{"compound": "rhombohedral FeO₆OsPb₂", "space_group": "R3, No. 146", "system": "pH: 7", "method": "a Pourbaix diagram (r2SCAN, with tabulated energies of ions and oxides)", "ΔG_pbx (pH 7, 1.23 V) [eV/atom]": 0.13, "dissolved plus gaseous atom fraction on an O- and H-free basis (pH = 7, E = 1.23 V) [%]": 25, "volume of O-bearing solid corrosion products normalized to the volume of material consumed (pH 7, 1.23 V)": 0.9}
{"compound": "tetragonal Cd₃O₅Si", "space_group": "P4/nmm, No. 129", "system": "pH: 7", "method": "a Pourbaix diagram (r2SCAN, with tabulated energies of ions and oxides)", "ΔG_pbx (pH 7, 1.23 V) [eV/atom]": 0.11, "dissolved plus gaseous atom fraction on an O- and H-free basis (pH = 7, E = 1.23 V) [%]": 100, "volume of O-bearing solid corrosion products normalized to the volume of material consumed (pH 7, 1.23 V)": 0.0}